formula & symmetry & theory & remark & result & experiment \\
\hline
Th₃Am₂O₉ & I4̄m2, tetragonal & r²SCAN & - & electron mass (in the ab plane) 14 m_e & - \\
ScCo₃P₂ & C2/m, monoclinic & r²SCAN & - & log moment slope with log volume 12.0; hydrostatic bulk modulus 206 GPa & - \\
a-Si₃₄.₈Al₂.₆O₄₀.₇N₂₁.₉ & - & r2SCAN+rVV10 & a learned potential made the glass & density 2.58 g/cm³ & - \\
Ca₅Sn₂As₆ & Pbam, orthorhombic & G0W0 with spin-orbit coupling & - & calculated band gap 1.01 eV & - \\
Ba5In4Te4S7 & Imm2 & rVV10 & - & volume 32.5 Å³/atom & volume = 31.43 Å³/atom (293 K, diffraction) \\
Zr₄Ni₅Ag₃Sn₄ & P4̄3m, cubic & GGA-PBEsol & without LO-TO splitting & highest zone-center phonon 219 cm-1 & - \\
Rb₂PbBr₆ & Fm3̄m, cubic & r2SCAN+rVV10 shifted to the HSE06 gap & - & refractive index at long wavelengths 2.08; electronic permittivity 4.34; refractive index at 589 nm 2.18; onset of direct absorption at 1 per μm 1.46 eV; calculated onset above band gap 0.46 eV; onset of direct absorption at 10 per μm 2.26 eV & - \\
InPS & Pnma & r2SCAN+rVV10 & - & density 4.29 g/cm³; energy above competing phases 110 meV/atom; cohesive energy 3.49 eV/atom & - \\